compound & method & unit cell volume \\
\hline
SiO2 (β-quartz, P6222, Z = 3) & experiment & 118.9 Å³, or 13.21 Å³ per atom \\
C8H7BaNO5 (P-1, Z = 2, 295 K, diffraction) & experiment & 461.5 Å³, or 10.49 Å³ per atom \\
CdCO3 (R-3c, hexagonal axes, 30 atoms per cell, powder XRD) & experiment & 341.7 Å³, or 11.39 Å³ per atom \\
GaSe (P63mc, 16 atoms per cell, crystal structure determination) & experiment & 390.6 Å³, or 24.41 Å³ per atom \\
Mg2Pb (fluorite type, Fm-3m, Z = 4) & experiment & 320 Å³, or 26.67 Å³ per atom \\
C6H3OCl3 (P21/c, Z = 4, 297 K, diffraction) & experiment & 726.1 Å³, or 13.96 Å³ per atom \\
PW2O8 (P212121, Z = 4, diffraction) & experiment & 602.4 Å³, or 13.69 Å³ per atom \\
BaCrF6 (R-3m, hexagonal axes, 24 atoms per cell) & experiment & 331.9 Å³, or 13.83 Å³ per atom \\
Nb4O5 (P42/nmc, Z = 2, diffraction) & experiment & 213 Å³, or 11.83 Å³ per atom \\
NaIrF6 (R-3, hexagonal axes, Z = 3, powder XRD) & experiment & 367.1 Å³, or 15.30 Å³ per atom \\
Mn9Al2Si8H8O32 (P-1, Z = 1, diffraction) & experiment & 613.3 Å³, or 10.39 Å³ per atom \\
Gd2O3 (Ia-3, Z = 16, single crystal, 300 K, single-crystal X-ray diffraction) & experiment & 1265 Å³, or 15.81 Å³ per atom \\